{"formula": "rhombohedral LaOF", "sg": "R-3m", "xc": "optB86b-vdW", "calculated band gap [eV]": 4.30}
{"formula": "Ba2Ag3O4Br2", "sg": "I4/mmm", "xc": "rev-vdW-DF2", "density [g/cm³]": 5.58, "energy above competing phases [meV/atom]": 86, "states at Fermi level [per eV per atom]": 0.23}
{"formula": "Zr2Be2SiB", "sg": "Pmmn", "xc": "DFT-r2SCAN", "formation energy [eV/atom]": -0.70}
{"formula": "tetragonal TlSe", "sg": "I4/mcm", "xc": "r2SCAN+rVV10", "calculated least direct gap [eV]": 0.81, "expt.": "smallest direct gap 0.99 eV (in the basal plane, polarised optical measurement)"}
{"formula": "SbPSe3", "sg": "Cc", "xc": "r2SCAN+rVV10", "calculated Kane energy of the transition across the least direct gap [eV]": 0.66}
{"formula": "inverse Heusler Mn2NiGa", "sg": "F-43m", "xc": "DFT-r2SCAN", "largest atomic moment [μB]": 3.69, "magnetisation [T]": 0.09, "size of the spin polarisation at Fermi level [%]": 2, "lead of parallel spins over the best other order [meV per magnetic atom]": -170}
{"formula": "ordered Hf0.5Zr0.5OSe", "sg": "R3", "xc": "r2SCAN with independent particles and HSE06's gap, at long wavelengths", "long-wave birefringence by independent particles": 0.001, "long-wave refractive index by independent particles": 2.72}
{"formula": "TaIrRh2", "sg": "P4/mmm", "case": "on the lattice of TaIrCo2", "xc": "DFT-PBEsol", "mean distance to the nearest neighbour [Å]": 2.611, "mean distance from the Rh site to its 12 nearest neighbours [Å]": 2.618}
{"formula": "Rb2HgTe2", "sg": "Ibam", "xc": "DFT-PBE", "volume [Å³/atom]": 43.8}
{"formula": "NaGeCl3", "sg": "R3c", "xc": "r2SCAN+rVV10", "volume [Å³/atom]": 25.6}
{"formula": "Cd(CN)2", "sg": "P-43m", "xc": "DFT-r2SCAN", "density [g/cm³]": 2.07, "energy above competing phases [meV/atom]": 355, "cohesive energy [eV/atom]": 4.84, "expt.": "density 2.23 g/cm³ (cubic)"}
{"formula": "RbGd2F7", "sg": "Fd-3m", "xc": "DFT-PBE", "volume [Å³/atom]": 18.0}
{"formula": "RhO2", "sg": "P42/mnm", "case": "-4.5% biaxial strain in the (110) plane", "xc": "PET-MAD-S 1.6 (machine-learned potential)", "energy relative to the unstrained cell [meV/atom]": 90.11, "mean in-plane stress, positive in tension [GPa]": -34.73}
{"formula": "AlS", "sg": "Pnnm", "xc": "r2SCAN+rVV10", "density [g/cm³]": 2.16, "cohesive energy [eV/atom]": 4.37}
{"formula": "Ba(N3)2", "sg": "R-3m", "xc": "DFT-HSE06", "static dielectric constant": 8.9, "expt.": "Ba(N3)2 (P21/m): static permittivity 7.7"}
{"formula": "8H-SiC", "sg": "P63mc", "case": "started as P63mc (form 2)", "xc": "DFT-PBEsol", "lowest optical phonon at the zone centre (negative if imaginary) [cm⁻¹]": 109.7, "lattice thermal conductivity across the c axis at 300 K [W/(m K)]": 388.4, "expt.": "SiC (6H, P63mc): thermal conductivity 4.9 W/(cm K), or 490 W/(m K) (single crystal, in the basal plane, 300 K, n-type, N impurity 1e17 per cm3, longitudinal heat flow)"}